compound & symmetry & theory & C$_{v}$(50 K) [J/(mol K)] & C$_{v}$(100 K) [J/(mol K)] & C$_{v}$(200 K) [J/(mol K)] & C$_{v}$(298 K) [J/(mol K)] & C$_{v}$(600 K) [J/(mol K)] & C$_{v}$(1000 K) [J/(mol K)] & experiment \\
\hline
CaO$_{3}$ & Aea2 & r²SCAN & 12.0 & 34.8 & 62.4 & 76.0 & 91.6 & 96.4 & - \\
CuAg$_{2}$P$_{2}$O$_{7}$ & C2/c & r²SCAN & 62 & 110 & 172 & 209 & 264 & 284 & - \\
BiCaO$_{3}$ & R3 & r²SCAN & 19.5 & 49.5 & 88.5 & 105.0 & 119.0 & 122.5 & - \\
rutile CoF$_{2}$ & - & r2SCAN+U & 10.5 & 30.0 & 54.3 & 63.9 & 71.7 & 73.8 & heat capacity = 68.79 J/(mol K) (298.15 K, evaluated compilation) \\
Ag$_{3}$Na$_{2}$Cl$_{8}$ & C2/m & r2SCAN+rVV10 & 134 & 233 & 295 & 311 & 321 & 322 & - \\
BaMg$_{2}$As$_{2}$O$_{8}$ & R$\bar{3}$ & r²SCAN & 39 & 98 & 186 & 235 & 294 & 312 & - \\
Nb$_{2}$CuO$_{6}$ & Pbcn & r²SCAN & 20.7 & 66.6 & 134.1 & 169.2 & 207.0 & 217.8 & - \\
ordered Ga$_{0.5}$Al$_{0.5}$Sb & I$\bar{4}$2d & r2SCAN+rVV10 & 16.6 & 30.6 & 42.8 & 46.4 & 49.0 & 49.6 & - \\